As measured, NaI (rocksalt, Fm-3m, Z = 4, 298 K) is found to have a volume of the conventional unit cell of 271.2 Å³.

As measured, PrCrO3 (Pnma, Z = 4, powder, X-ray diffraction) is found to have a volume of the conventional unit cell of 230.4 Å³.

As measured, Tb (hcp, P63/mmc, 2 atoms per cell, 297 K, X-ray diffraction) is found to have a volume of the conventional unit cell of 63.94 Å³.

Fe3O4 (Fd-3m, 56 atoms per cell, diffraction) was studied experimentally, and its volume of the conventional unit cell equals 592.4 Å³.

V2AlC (H phase (Cr2AlC type), P63/mmc, 8 atoms per cell) was studied experimentally, and its volume of the conventional unit cell equals 96.56 Å³.

As measured, Na2MgFeF7 (Imma, 44 atoms per cell, powder) is found to have a volume of the conventional unit cell of 557.1 Å³.

As measured, Mg2Ge (antifluorite, Fm-3m, Z = 4) is found to have a volume of the conventional unit cell of 260.2 Å³.

As measured, Nb (bcc, Im-3m, 2 atoms per cell, 293 K, hydrogen free) is found to have a volume of the conventional unit cell of 35.96 Å³.